DFT results

1. Mg3TeO6 [R-3], Sb on Te's site, site 3a at 0 0 0: DD-RSH-CAM (remark: further charges may be stable) (-1/0) CTL above the VBM 2.17 eV, (-1/0) CTL below the CBM 5.06 eV
2. delafossite LaCuO2, oxygen vacancy (V_O), in the growth that favours it most: r²SCAN with HSE06 band edges (remark: further charges may be stable) energy of formation for net charge +2 with the electron chemical potential at the VBM 0.26 eV, energy of formation for net charge +1 with the electron chemical potential at the VBM 1.79 eV, energy of formation for net charge 0 with the electron chemical potential at the VBM 3.70 eV
3. zinc blende beryllium oxide: HSE06+BSE ground-state direct-exciton binding energy 0.653 eV, spectral position of the lowest-energy bright exciton 8.805 eV, refractive index at λ = 589 nm from the Bethe–Salpeter equation 1.829; vs measured: BeO (hexagonal, P63mc): refractive index = 1.72 (at 589 nm); BeO (wurtzite, P63mc): exciton binding energy = 175 meV
4. LaPtCu2 [R3m]: DFT (r2SCAN) 5d orbital population per La atom (occupied states) 2.2, occupied La 5d band centre relative to EF -2.65 eV, 4f orbital population per La atom (occupied states) 0.2, occupied La 4f band centre relative to EF -2.36 eV, 5d orbital population per Pt atom (occupied states) 9.1, occupied Pt 5d band centre relative to EF -3.41 eV
5. Y2GaGe [P21/m]: DFT (r2SCAN) bulk modulus K 80 GPa
6. TlHgInF2 [P21/m]: r²SCAN+rVV10 computed E_gap 0.1 eV
7. B3 aluminum phosphide, +0.5% biaxial strain in the (110) plane: DFT (LDA) computed E_gap 1.5 eV; vs measured: unstrained AlP (F-43m): band gap = 2.45 eV (300 K)
8. BaYMn2O5 [P4/mmm]: DFT (r2SCAN) atomic volume 13 Å³ per atom; vs measured: BaYMn2O5 (P4/nmm): volume = 13.08 Å³/atom (diffraction)
9. BaInGaF6 [P3m1]: DFT (r2SCAN) elastic stiffness constant C11 87.7 GPa, elastic stiffness constant C12 46.8 GPa, elastic stiffness constant C13 29.2 GPa, elastic stiffness constant C33 54.5 GPa, elastic stiffness constant C44 19.6 GPa, elastic stiffness constant C14 -1.5 GPa
10. La2Pd4Cu3 [Cmce]: DFT (r2SCAN) absorption cross section per unit volume of a small sphere in water from 400 to 700 nm 15 μm²/μm³, absorption cross section per unit volume of a small sphere in water from 700 to 1350 nm 4.9 μm²/μm³
11. K2P3 [Fddd]: hybrid DFT (HSE06) computed direct band gap 1.65 eV, computed energy gap including spin-orbit interaction 1.65 eV
12. Li2SiS3 [Cmc21], at 4 GPa: r²SCAN+D3(BJ) wavenumber of the lowest-lying optical phonon at the Brillouin zone centre (negative if imaginary) 87.40 1/cm, relative permittivity εr (electronic contribution, averaged over directions) 4.294, mean long-wavelength refractive index 2.072
13. SrCoRuSi2 [I-4m2]: DFT (r2SCAN) interband imaginary permittivity ε″ at 3 eV 13, interband imaginary permittivity ε″ at 5 eV 7.1
14. a-NiPtAl (atomic ratio Ni:Pt:Al = 54:28:18): DFT (r2SCAN) (remark: a learned potential made the glass) mass density 12.030 g cm⁻³, CN_avg 12.03, average bond distance 2.588 angstrom, per-atom formation energy -0.279 eV atom⁻¹
15. barium iron niobate (Ba2FeNbO6) [Fm-3m]: r²SCAN+U F_vib including zero-point energy at 50 K 55 meV atom⁻¹, F_vib including zero-point energy at 100 K 53 meV atom⁻¹, F_vib including zero-point energy at 200 K 43 meV atom⁻¹, F_vib including zero-point energy at 298 K 23 meV atom⁻¹, F_vib including zero-point energy at 600 K -75 meV atom⁻¹, F_vib including zero-point energy at 1000 K -261 meV atom⁻¹
16. SrPd2As2 [I4/mmm]: DFT-PBEsol N(E) within ~0.2 eV of EF 0.382 states/eV per atom, polycrystalline shear modulus in the Voigt-Reuss-Hill approximation 37.50 GPa, E_Hill 99.07 GPa, C11 155.7 GPa, C12 40.53 GPa, C13 74.50 GPa
17. SnTeSe4 [C2/m]: r²SCAN+D3(BJ) me* 0.31 m₀
18. Ag5Hg4P8Cl5 [C2/m], (001) surface, ending in half a plane of Ag over 2 Cl, from the bulk band edges: hybrid DFT (HSE06) conduction band minimum below the vacuum level 4.8 eV
19. Co2Pt2NiAl [C2/m]: EAM (force field) atomic volume 13 Å³ per atom
20. ErZn2 (101) [Imma], outermost layer 2 Zn, subsurface 2 Zn: DFT (r2SCAN) WF 3.7 eV
21. Ca2Zr3O8 [C2/m]: hybrid DFT (HSE06) net magnetization 0.0 μB per atom
22. FeNbTe2 [P21/c]: r²SCAN+rVV10 net magnetization 0.5 μB per atom
23. Hf2Bi [C2/m]: DFT (r2SCAN) unscreened free-electron (Drude) plasma energy 2.76 eV, lowest unscreened intraband plasma energy over electric-field directions 2.28 eV, lowest bulk plasmon energy 17.15 eV, solar absorptance αs (opaque) 47 %, visible light transmittance of a 10 nm film 18 %, width of the hyperbolic region 0.00 eV
24. K0.5Na0.5Ta0.5Sb0.5O3/PbTiO3 interface, (001) orientation, at the in-plane lattice constant of KNb0.5Sb0.5O3: a dielectric-dependent hybrid+SOC (remark: this method failed a lab check: barrier for electrons) band offset CBM(PbTiO3) − CBM(K0.5Na0.5Ta0.5Sb0.5O3) -1.23 eV
25. Mg2Cu4Al3 [Cmce]: DFT (r2SCAN) density of states at the Fermi level 0.35 per eV per atom
26. ZrSn2PtSe8 [C2], atomically thin sheet, 2 layers: rVV10 surface ionisation energy 6.0 eV
27. 2H-silver cobalt oxide [P63/mmc], cobalt vacancy (V_Co): r²SCAN with HSE06 band edges number of unpaired spins in charge state +1 2, number of unpaired spins in charge state 0 3, number of unpaired spins in charge state -1 2, number of unpaired spins in charge state -2 1, number of unpaired spins in charge state -3 0.00
28. Ag5In2F12 [C2/m]: DFT (r2SCAN) Curie–Weiss temperature -0.11 K
29. YScAgIn [F-43m], neutral antisite yttrium on the indium sublattice (Y_In), 32-atom cell: DFT (r2SCAN) N(E) within ~0.4 eV of EF 0.892 states/eV per atom
30. Ga3AlP4 [I-42m]: hybrid DFT (HSE06) computed E_gap 2.3 eV
31. tin disulfide (SnS2) [R-3m]: r²SCAN+rVV10 and r²SCAN frequency of the strongest IR mode 209 1/cm, highest infrared intensity among the vibrational modes 1094 km/mol, IR intensity summed over all modes 1132 km/mol, maximum polar-mode LO frequency ωLO 362 1/cm
32. BeP2 [C2/c]: Boltzmann equation in the hybrid HSE06 relative coherence contribution to the lattice thermal conductivity at room temperature (BTE, HSE06) 0.30 %, ratio of κL along the most conductive direction to that along the least conductive at room temperature (Boltzmann transport, HSE06) 1.19, phonon thermal conductivity κph in the direction where it is lowest, from the Boltzmann equation with HSE06 at room temperature 84.52 W m⁻¹ K⁻¹, HSE06-BTE average phonon linewidth normalized by frequency at room temperature 0.20 %, directionally averaged HSE06 κL at room temperature 94.1 W m⁻¹ K⁻¹